Calculated properties

vivianite-type Mg₃(PO₄)₂·8H₂O by r2SCAN+rVV10 -> energy above hull (E_hull) 0.0 meV per atom, atomisation energy per atom 4.31 eV per atom, ρ 2.33 g/cc; vs measured: density = 2.195 g/cm³ (bobierrite)
cubic xenon (110)/cubic indium phosphide (110) by r2SCAN+rVV10 -> work of separation (WoS) 0.232 J m⁻², shortest film–substrate distance 3.48 Å, dipole potential step across the interface -0.682 eV
MgPtCm₂O₆ in P2₁/c, no. 14 by r²SCAN -> energy above hull (E_hull) 0.0 meV per atom, atomisation energy per atom 5.82 eV per atom, ρ 11.11 g/cc, total moment μ_tot 0.00 μB per formula unit, SOC-corrected formation energy -2.616 eV per atom
ScB₃N₄ in P4̄3m, no. 215 by mTASK -> computed smallest direct gap 4.845 eV
Mo-Pd-Ag compound MoPd₅Ag₂ in I4/mmm, no. 139 by r²SCAN -> slope of ln(magnetic moment) vs. ln(volume) 3.25, bulk modulus (K) 165 GPa
C₆H₄Br₂O₂S in Pc, no. 7 by rVV10 (remark: doubtful) -> m_e* 0.93 m₀
molybdenum iron arsenide (MoFeAs₂) in P2₁/m, no. 11 by r²SCAN -> V/N 16 Å^3/atom
strontium titanium vanadium oxide (Sr₃TiV₂O₉) in C2, no. 5 by r2SCAN+U -> dE_g/dP -25.4 meV/GPa, computed hydrostatic deformation potential of the gap (dE_g/dlnV) 4.45 eV, computed rate of change of the minimum vertical gap with the natural logarithm of volume 3.97 eV, slope of ln(magnetic moment) vs. ln(volume) 0.85, bulk modulus (K) 175 GPa
V-Al compound V₅Al₃ in I4/mmm, no. 139, (1 0 0) surface plane, t_film = 5.5 Å by GGA-PBEsol -> surface energy σ 2.2 J m⁻²
indium aluminum nitride (InAlN₂) in Pna2₁, no. 33 by GGA-PBEsol -> V/N 13 Å^3/atom
Sr-La-Cu compound SrLaCu₃ in Cmcm, no. 63 by r²SCAN (remark: metallic, and in good metals electrons carry most of the heat) -> bulk/shear modulus ratio 2.66, longitudinal sound velocity 2.83 km/s, transverse acoustic velocity 1.42 km/s, average sound velocity 1.59 km/s, characteristic Debye temperature Θ 163 K, amorphous limit of the lattice thermal conductivity 0.38 W m-1 K-1
lead mercury fluoride (Pb₄HgF₁₀) in R3̄m, no. 166 by r2SCAN+SOC -> r2SCAN E_g w/ SOC 2.75 eV
magnesium mercury zinc selenide (MgHg₄Zn₃Se₈) in P3m1, no. 156, at the lattice parameters of MgHg₄Zn₃S₈ by GAM -> computed bandgap energy 0.5 eV
fischesserite Ag₃AuSe₂, Au monovacancy (VAu) by r2SCAN with HSE06 band edges -> transition level ε(0/−1) measured from the VBM 0.04 eV, transition level ε(0/−1) measured down from the CBM 0.85 eV
potassium copper sulfide (K₃CuS₂) in R3̄c, no. 167, 300 K by r2SCAN+rVV10 -> frequency ω at which the normalized cumulative κ_L reaches 50% 34 cm⁻¹, frequency ω at which the normalized cumulative κ_L reaches 90% 85 cm⁻¹
copper indium aluminum selenide (CuInAl₄Se₈) in C2, no. 5 by r²SCAN (remark: signs depend on the cell's orientation) -> d34 -3.4 pC/N, d36 -0.7 pC/N
ZnVO₃F in P2₁/m, no. 11 by r²SCAN -> modulus of the vanadium nuclear quadrupole coupling e²Qq/h 6.33 MHz, frequency of the uppermost V NQR line 1.29 MHz, electric field gradient (EFG) V_zz at fluorine nuclei -7.48 ×10²¹ V/m², η_Q(F) 0.21
yttrium molybdenum carbide (Y₂Mo₂C₃) in C2/m, no. 12 by isotropic Eliashberg theory in r2SCAN -> isotropic Eliashberg T_c 0.0 K
hafnium titanium oxide (Hf₃TiO₈) in P1̄, no. 2, N substitutional on O (NO), atomic position 2i: 0.04, 0.03, 0.62 by r2SCAN with HSE06 band edges (remark: further charges may be stable) -> photoluminescence linewidth at 300 K for recombination of a conduction-band electron with the defect in charge state 0 0.70 eV
LaPt2Sb2 in P21/m by r²SCAN -> ε″ (interband, 0.5 eV) 70, ε″ (interband, 0.75 eV) 51, ε″ (interband, 1 eV) 30, ε″ (interband, 1.25 eV) 19, ε″ (interband, 1.5 eV) 14, ε″ (interband, 2 eV) 17
PbLuMn2Te8 in P4mm by r2SCAN+rVV10 -> ρ 6.71 g/cc, energy relative to competing phases 82 meV per atom, atomisation energy per atom 3.41 eV per atom, D(E_F) 0.42 per eV per atom
a-AlO (atomic ratio Al:O = 40:60), Tl substitutional on Al (TlAl), mean of the individual site values by r²SCAN (remark: the same calculation in HSE06 failed its lab check; a learned potential made the glass) -> transition level ε(+1/0) measured from the VBM 0.02 eV, transition level ε(0/−1) measured from the VBM 2.34 eV, transition level ε(−1/−2) measured from the VBM 1.68 eV, transition level ε(0/−2) measured from the VBM 2.01 eV
iron germanide (Fe₃Ge) in Pm3̄m, no. 221 by DFT-LDA -> DOS within ~0.2 eV of E_F 0.930 states/eV per atom, mean magnitude of the group velocity on the Fermi surface 2.099 10⁵ m/s, spin polarisation in the vicinity of the Fermi level -58.14 %, highest spin magnetic moment among all atomic sites 2.023 Bohr magnetons; vs measured: ordered moment = 2.2 μB (for Fe, by magnetisation measurements)
Y₃SnCN in P3̄m1, no. 164 by r2SCAN+SOC -> MCA energy 0.013 meV per magnetic atom